Bi$_{2}$CaO$_{6}$Zr (#146) / DFT-r2SCAN / hull distance 46 meV atom⁻¹ / atomization energy per atom 5.33 eV/atom / ρ 7.09 g cm⁻³ / formation energy with SOC -2.301 eV/atom
CuIrSr$_{3}$ (#59) / DFT-r2SCAN / unscreened free-electron (Drude) plasma energy 2.42 eV / minimum principal-axis bare plasma energy ħω_p,min 1.95 eV / lowest plasmon frequency 6.62 eV / solar absorptance of an opaque sample 50 % / VLT (10 nm film) 37 % / hyperbolic spectral bandwidth Δ(ħω) 0.00 eV
tetragonal Ba$_{2}$SnO$_{4}$(001)/PbFCl-type NdOCl(001) stack / r²SCAN+rVV10 / interfacial work of separation 0.38 J/m² / closest atomic contact across the interface 3.27 Å / interface dipole potential -0.15 eV
RuSc (#74) / DFT-r2SCAN / average interband contribution to Im(ε) in the 800–2500 nm range 36
Ni$_{4}$P$_{2}$Sr (#136), (001)-oriented surface, 7.0 Å thick film / r²SCAN+rVV10 / near-Fermi-level density of states (DOS, window half-width ≈ 0.2 eV) 0.914 states/eV per atom
GeMg$_{4}$O$_{3}$S$_{2}$ (#8) / DFT-PBEsol / lowest zone-center optical phonon frequency (negative if imaginary) -277.5 1/cm / average high-frequency dielectric constant 5.500 / long-wavelength refractive index n$_{∞}$ averaged over polarisation directions 2.345
Co$_{2}$ZnZr$_{8}$ (#12) / DFT-r2SCAN / electric field gradient V$_{zz}$ at Co 3.22 ×10²¹ V/m² / asymmetry parameter of the electric field gradient at Co 0.61 / magnitude of C$_{Q}$(Co) 32.7 MHz / highest NQR transition frequency for Co 6.74 MHz / electric field gradient V$_{zz}$ at Zn -1.40 ×10²¹ V/m² / asymmetry parameter of the electric field gradient at Zn 0.25
Au$_{4}$MgSc (#12) / DFT-r2SCAN / small-sphere absorption in water over the 400–700 nm range 20 μm²/μm³ / small-sphere absorption in water over the 700–1350 nm range 7.2 μm²/μm³
O$_{8}$ScSe$_{2}$Tl (#164) / DFT (LDA) / calculated band gap 3.63 eV
Cs$_{2}$F$_{6}$Ni (#225) / DFT-r2SCAN / lattice parameter a 8.875 Å / ρ 4.167 g cm⁻³ / ⟨d$_{NN}$⟩ 2.095 Å; vs observed: a = 8.92 Å (cubic)
CoCuHf$_{2}$Sn$_{2}$ (#122) / DFT-r2SCAN / bulk modulus 132 GPa
B$_{4}$Ca$_{2}$Rh$_{5}$ (#69), (010)-oriented surface, top layer Ca$_{2}$Rh, then 2 B and, on the other side, top layer 2 B, then 4 Rh / DFT-r2SCAN / mean surface energy γ 1.74 J/m² / tensile surface stress averaged over both faces and all in-plane directions 0.0 N/m
L12 Fe$_{3}$Ge / DFT-PBEsol / near-Fermi-level density of states (DOS, window half-width ≈ 0.2 eV) 0.764 states/eV per atom / mean Fermi velocity ⟨v$_{F}$⟩ 2.415 10⁵ m/s / spin polarisation near the Fermi level -64.02 % / highest spin moment of any atom 2.140 Bohr magnetons; vs observed: ordered moment 2.2 μB (for Fe, magnetization and Mossbauer spectroscopy)
Sr2FeO4 (I4/mmm) / DFT-r2SCAN / shear modulus μ 71 GPa / elastic modulus 179 GPa
AlMg$_{4}$Zn$_{2}$ (#166) / DFT-r2SCAN / worst-axis ρ$_{0λ}$ 12.6 ×10⁻¹⁶ Ω m²
AgGa$_{2}$InLa (#44) / DFT-HSE06 / calculated band gap 0.00 eV
Y6Te3Se2 (R-3m) / r²SCAN+rVV10 / bulk modulus 67.5 GPa
Si$_{2}$Sn$_{5}$Sr$_{4}$ (#10) / DFT-r2SCAN / volume per atom 30.0 Å3/atom
CaCuPtGe2 (I-4m2), (100) surface, 8.4 Å film / DFT-HSE06 (remark: doubtful: it includes the strain energy of another functional's geometry) / γ$_{surf}$ 0.98 J/m²
stannite Cu2ZnSiTe4 (I-42m) / r²SCAN with spin–orbit coupling (remark: The undoped crystal's own electrons and holes change the coefficient by 10 μV/K or more up to 10¹⁹ per cm³ at 600 K and up to 10¹⁹ at 900 K, and the second set's often at heavier doping and lower temperature too. Those values, of which some even have their sign reversed, hang on the gap, and on giving electrons and holes the same relaxation time. r2SCAN usually makes a gap too narrow. HSE06 gives these bands a gap of 0.84 eV) / intrinsic thermopower at 300 K -186 μV/K / intrinsic thermopower at 600 K -116 μV/K / intrinsic thermopower at 900 K -82 μV/K
LiSO3F (C2/m), -0.75% biaxial strain in the (001) plane / HSE06+D3(BJ) / volume per atom 12.5 Å3/atom; vs observed: unstrained LiSO3F (C2/m): volume 13.50 Å³/atom (diffraction)
NpRb$_{2}$SbTe$_{4}$ (#10) / r²SCAN+rVV10 / absolute value of the spin moment μ$_{S}$ at the Np site (SOC included) 3.70 Bohr magnetons
MgGeO3 (Pmma) / DFT-r2SCAN / calculated band gap 2.81 eV; vs observed: MgGeO3 (Pbca): optical gap 5.68 eV (polycrystal, 295 K, diffuse reflectance)
Ca2Ag2Ga3 (C2/m) / DFT-r2SCAN / ε′(633 nm) -8.9 / imaginary part of the relative permittivity at 633 nm 19